Within r2SCAN, ordered RuGa₀.₂₅Al₀.₇₅ [Pmmm, orthorhombic] is found to have an average volume per atom of 13.3 Å³ per atom.

Within r2SCAN, Al1 Ga1 Sc1 Zn1 [Pmmm, orthorhombic] is found to have an average volume per atom of 16.6 Å³ per atom.

Within LDA, beta-Y₂NCl₃ is found to have an average volume per atom of 20.7 Å³ per atom. Experiment gives it a volume of 21.86 Å³/atom (diffraction).

Within r2SCAN, Cu1 In2 [Fm3̄m, cubic] is found to have an average volume per atom of 20.8 Å³ per atom.

Within HSE03+SOC, Al1 Au1 Ti1 Zn1 [F4̄3m, cubic] is found to have an average volume per atom of 15.8 Å³ per atom.

Fe2 Ge4 La1 Y1 [Pm, monoclinic] was studied in r2SCAN, where its average volume per atom equals 19.2 Å³ per atom.

Within r²SCAN+U, Ac1 Am3 Cr4 O12 [Pm, monoclinic] is found to have an average volume per atom of 11.7 Å³ per atom.

Pb1 Te4 Y5 [I4/m, tetragonal] was studied in r2SCAN, where its average volume per atom equals 29.8 Å³ per atom.

Within HSE06, Cr1 Mo1 V2 [F4̄3m, cubic] (+3% (001) biaxial strain) is found to have an average volume per atom of 13.5 Å³ per atom.

Within PET-OMat-S (machine-learned potential), Cs1 Rh1 S2 [R3̄m, rhombohedral] is found to have an average volume per atom of 22.8 Å³ per atom.

K3 O1 Sb1 [P1, triclinic] was studied in r2SCAN, where its average volume per atom equals 31.7 Å³ per atom.

Ni1 Pd1 Si1 Sr1 [P6₃mc, hexagonal] was studied in SOGGA, where its average volume per atom equals 19.2 Å³ per atom.